First-principles data

Formula & Space group & System & Method & Remark & Result & measured \\
\hline
Ta$_{3}$C$_{2}$(10$\bar{1}$1) surface & R$\bar{3}$c & 9.0 Å thick layer & DFT (r2SCAN) & - & workfunction 3.63 eV & - \\
ordered Ba$_{0.2}$Ca$_{0.8}$Te & C2/m & - & r2SCAN+rVV10 & - & Pugh's ductility index (B/G) 1.60; longitudinal wave velocity 3.96 km s⁻¹; S-wave velocity V$_{S}$ 2.32 km s⁻¹; average sound velocity 2.57 km s⁻¹; Debye characteristic temperature 236 K; minimum lattice thermal conductivity κ$_{min}$ 0.45 W/m·K & - \\
Zr$_{7}$Cu$_{4}$S$_{16}$ & R3m & substitutional phosphorus on the sulfur site, Wyckoff position 9b at (0.17, 0.83, 0.26) & r2SCAN with HSE06 band edges & - & emission FWHM at room temperature for hole capture in charge state -1 0.27 eV & - \\
CoZn$_{2}$TeO$_{6}$ & C2/c & - & r2SCAN+U & - & E(VB) − E(VB−1) in the spin channel of the valence-band maximum 0.00 eV & - \\
Mn2Zn5Ga & Pbam & - & DFT-PBEsol & - & lowest optical phonon frequency at Γ (imaginary shown as negative) 70.59 cm⁻¹ & - \\
P6$_{3}$/mmc Mg(10$\bar{1}$1)/P2$_{1}$/m HfS$_{3}$(001) stack & - & - & r2SCAN+rVV10 with HSE06 band edges & this method failed a lab check: a barrier's change between two metals on one substrate & electron Schottky barrier 0.03 eV; hole Schottky barrier 1.91 eV & - \\
Zn$_{3}$IrLa$_{2}$ & Cm & - & DFT (r2SCAN) & - & ε″ (interband, 0.5 eV) 92; ε″ (interband, 0.75 eV) 62; ε″ (interband, 1 eV) 43; ε″ (interband, 1.25 eV) 32; ε″ (interband, 1.5 eV) 25; ε″ (interband, 2 eV) 17 & - \\
K2NaGaP2 & Ibam & holes & r2SCAN + spin-orbit coupling & - & maximum power factor divided by relaxation time at room temperature 19 ×10¹⁰ W/(m K² s); maximum power factor divided by relaxation time at 600 K 28 ×10¹⁰ W/(m K² s); maximum power factor divided by relaxation time at 900 K 34 ×10¹⁰ W/(m K² s) & - \\
MgRb$_{2}$SiSe$_{4}$ & I$\bar{4}$2m & - & MACE-MPA-0 (machine-learned potential) & - & heat of formation -1.02 eV atom⁻¹ & - \\
C$_{16}$H$_{10}$Br$_{12}$ & P$\bar{1}$ & - & r2SCAN+rVV10 & - & atomic volume 16.6 Å³ per atom & volume 17.33 Å³/atom (298 K, diffraction) \\
TiV3O8 & P1 & - & r2SCAN+U & - & elastic modulus c$_{11}$ 248 GPa; elastic modulus c$_{12}$ 114 GPa; elastic modulus c$_{13}$ 122 GPa; elastic modulus c$_{22}$ 279 GPa; elastic modulus c$_{23}$ 131 GPa; elastic modulus c$_{33}$ 286 GPa & - \\
RaPb5Br12 & C2/m & - & r2SCAN+rVV10 & - & atomic volume 36.3 Å³ per atom & - \\
Nb/AlGaAs$_{2}$(001) stack & - & - & DFT (r2SCAN) & - & interface energy per unit area 0.368 J m⁻² & - \\
manganese fluorotitanate & Fm$\bar{3}$m & - & hybrid DFT (HSE06) & - & atomic volume 15.7 Å³ per atom & - \\
Mo(110) in contact with MoO$_{2}$(100) (tugarinovite structure) & - & - & r2SCAN+rVV10 & - & work of interfacial separation per unit area 2.74 J m⁻²; interfacial work of adhesion (bounded above by 2γ of the metal) 2.74 J m⁻²; contact angle (CA) 101 degrees; metal–substrate distance 1.51 angstrom & - \\
PdSb/ZnO(000$\bar{1}$) stack & - & - & r2SCAN with HSE06 band edges & this method failed its lab check & electron Schottky barrier 0.38 eV; hole Schottky barrier 2.12 eV & - \\